Praseodymium
Ionization energy: 5.47 eV

Neodymium
Ionization energy: 5.53 eV

Promethium
Ionization energy: 5.58 eV

Samarium
Ionization energy: 5.64 eV

Europium
Ionization energy: 5.67 eV

Gadolinium
Ionization energy: 6.15 eV

Terbium
Ionization energy: 5.86 eV

Dysprosium
Ionization energy: 5.94 eV

Holmium
Ionization energy: 6.02 eV

Erbium
Ionization energy: 6.11 eV